First-principles data

1. rhombohedral Mg2 Mn1 O4 V1 (No. 166): r²SCAN+U bulk modulus 169 GPa
2. SrBiAsO6 (P312), -1.2% biaxial strain in the (0001) plane: PET-OMAD-S (machine-learned potential) (remark: without LO-TO splitting) top optical phonon 640 cm⁻¹
3. hexagonal MnFeGe: r2SCAN interband ε2 (0.5 eV) 37, interband ε2 (0.75 eV) 27, interband ε2 (1 eV) 24, interband ε2 (1.25 eV) 26, interband ε2 (1.5 eV) 21, interband ε2 (2 eV) 18
4. monoclinic Ba1 F6 Na1 Pd1 (No. 5): r2SCAN quadrupole coupling size (Ba) 35.8 MHz, highest NQR line (Ba) 18.8 MHz
5. orthorhombic Cu1 Ga1 Se1 Te1(110) slab (No. 24), top layer CuGaSe$_{2}$, then CuGaTe$_{2}$, from the bulk band edges: HSE06 surface electron affinity 4.15 eV
6. amorphous La0.7Sc0.3O1.29N0.14 on GaN: r²SCAN with hybrid band edges (remark: a learned potential made the glass) hole barrier -0.621 eV
7. rhombohedral Co3 Ir1 Sc2 (No. 166): HSE06 bulk modulus 193 GPa
8. tetragonal Nb1 P1 Si1 (No. 129): PBEsol lowest optical phonon at the zone centre (negative if imaginary) 107.5 cm⁻¹
9. rhombohedral Fe8 Nb3 Sc1 (No. 160): r2SCAN plasma frequency 2.93 eV, rms Fermi velocity 2.36 ×10⁵ m/s, resistivity times mean free path 15.5 ×10⁻¹⁶ Ω m², lowest plasma frequency 2.67 eV, highest plasma frequency 3.04 eV, resistivity times mean free path along best axis 14.3 ×10⁻¹⁶ Ω m²
10. rhombohedral S2 Sn1 (No. 166): r²SCAN+rVV10 shear modulus 22.6 GPa, Young's modulus 55.8 GPa, Poisson ratio 0.24, density 4.37 g/cm³, hydrostatic bulk modulus 24.6 GPa, universal anisotropy index 5.4 [lab value: S2 Sn1 (P-3m1): bulk modulus 27.9 GPa; S2 Sn1 (hexagonal, P-3m1): density 4.5 g/cm³]
11. InN (10$\bar{1}$0) deposited on SrGa$_{2}$Te$_{4}$ (010): r²SCAN+rVV10 with HSE06 band edges valence offset (film less substrate) -0.571 eV, conduction offset (film less substrate) -0.733 eV
12. orthorhombic Br2 Nb2 S1 Se1 (No. 44): r²SCAN shifted to the HSE06 gap calculated onset above band gap 0.01 eV, onset of direct absorption at 10 per μm 1.35 eV, efficiency of an ideal solar cell 0.5 μm thick by direct absorption 26.7 %
13. hexagonal Ba1 S1 (No. 186): PBEsol+D3(BJ) volume 36.2 Å³ per atom [lab value: Ba1 S1 (Fm-3m): volume 32.58 Å³/atom (diffraction)]
14. ScCu5 (P6/mmm): r2SCAN volume 13.7 Å³ per atom
15. monoclinic H5 Sc1 Sr1 (No. 15): r2SCAN volume 11.2 Å³ per atom
16. trigonal As1 F1 Te1 (No. 156): BEEF-vdW lowest optical phonon at the zone centre (negative if imaginary) 10.65 cm⁻¹
17. hexagonal Re1 S3 Se3 V1 W1 (No. 173): r²SCAN+rVV10 volume 19.1 Å³ per atom
18. Hf/CdS (10$\bar{1}$0) contact: r2SCAN interface energy -1.05 J/m²
19. SnF$_{3}$ (100)/InP (110) junction: r²SCAN+rVV10 work of separation 0.454 J/m², shortest distance across 2.28 Å, interface dipole 0.408 eV
20. tetragonal B1 Ca1 N1 Pd1 (No. 129): r2SCAN colour CIELAB (L*) 63, colour CIELAB (a*) 5, colour CIELAB (b*) -2, colour CIELAB (C*) 5
21. orthorhombic MgCl$_{2}$·H$_{2}$O (No. 62): r²SCAN+rVV10 elastic constant (C44) 6.4 GPa, elastic constant (C55) 10.7 GPa, elastic constant (C66) 0.8 GPa
22. monoclinic Ba6 S2 Se1 Te3 (No. 12), Ba-site vacancy, site 8j at 0.25 0.33 0.73, in the growth that favours it most: r²SCAN+rVV10 with HSE06 band edges formation energy with Fermi level at valence band top (charge -2) 3.68 eV
23. Pm-3m LaMg(100) on I-42d MgSiAs2(101): r²SCAN+rVV10 with HSE06 band edges (remark: this method failed a lab check: a barrier's change between two metals on one substrate) electron barrier 0.229 eV, hole barrier 1.53 eV
24. RbCoNpS3 (P21/m): r²SCAN+rVV10 energy above hull 18 meV/atom, cohesive energy 4.76 eV/atom, density 5.10 g/cm³, formation energy with spin-orbit coupling -1.417 eV/atom